Measured properties

## Cs3Gd2Br9 (Cs3Tl2Cl9 type, R-3c, hexagonal axes, Z = 6, Guinier powder diffraction)
Experimental results
unit-cell volume: 3161 Å³, or 37.64 Å³ per atom

## C4H4N3Cl (Cmce, Z = 8, 293 K, diffraction)
Experimental results
unit-cell volume: 1074 Å³, or 11.19 Å³ per atom

## C2H5ON9 (P21/c, Z = 4, 200 K, diffraction)
Experimental results
unit-cell volume: 671.6 Å³, or 9.88 Å³ per atom

## Na2MoH4O6 (Pbca, Z = 8, 295 K, diffraction)
Experimental results
unit-cell volume: 1240 Å³, or 11.92 Å³ per atom

## RuS2 (pyrite type, Pa-3, 12 atoms per cell, X-ray diffraction)
Experimental results
unit-cell volume: 176.7 Å³, or 14.73 Å³ per atom

## Ca3Fe2Si3O12 (Ia-3d, Z = 8, 100 K, diffraction)
Experimental results
unit-cell volume: 1750 Å³, or 10.94 Å³ per atom

## EuTe (Fm-3m, 8 atoms per cell)
Experimental results
unit-cell volume: 286.7 Å³, or 35.84 Å³ per atom

## Ni3Ge (Cu3Au type, Pm-3m, Z = 1)
Experimental results
unit-cell volume: 45.38 Å³, or 11.35 Å³ per atom

## HfC (fcc, Fm-3m, Z = 4, 298 K)
Experimental results
unit-cell volume: 99.67 Å³, or 12.46 Å³ per atom

## TlBiSe2 (R-3m, hexagonal axes, Z = 3, x-ray diffraction)
Experimental results
unit-cell volume: 348.8 Å³, or 29.07 Å³ per atom

## CsBr (Pm-3m, Z = 1, 300 K)
Experimental results
unit-cell volume: 79.27 Å³, or 39.63 Å³ per atom

## C4H5NO2 (P-1, 48 atoms per cell, 100 K, diffraction)
Experimental results
unit-cell volume: 428.6 Å³, or 8.93 Å³ per atom

## BN (zincblende, F-43m, Z = 4)
Experimental results
unit-cell volume: 47.1 Å³, or 5.89 Å³ per atom

## NaAlP2S6 (Fdd2, 80 atoms per cell)
Experimental results
unit-cell volume: 1837 Å³, or 22.97 Å³ per atom

## Cu9Al4 (Cu5Zn8 type, P-43m, 52 atoms per cell)
Experimental results
unit-cell volume: 655.1 Å³, or 12.60 Å³ per atom

## Cu2Sb (C38 type, tetragonal, P4/nmm, 6 atoms per cell, X-ray diffraction)
Experimental results
unit-cell volume: 97.65 Å³, or 16.27 Å³ per atom

## AlPd (FeSi type (B20), P213, Z = 4, high-temperature phase)
Experimental results
unit-cell volume: 115.3 Å³, or 14.41 Å³ per atom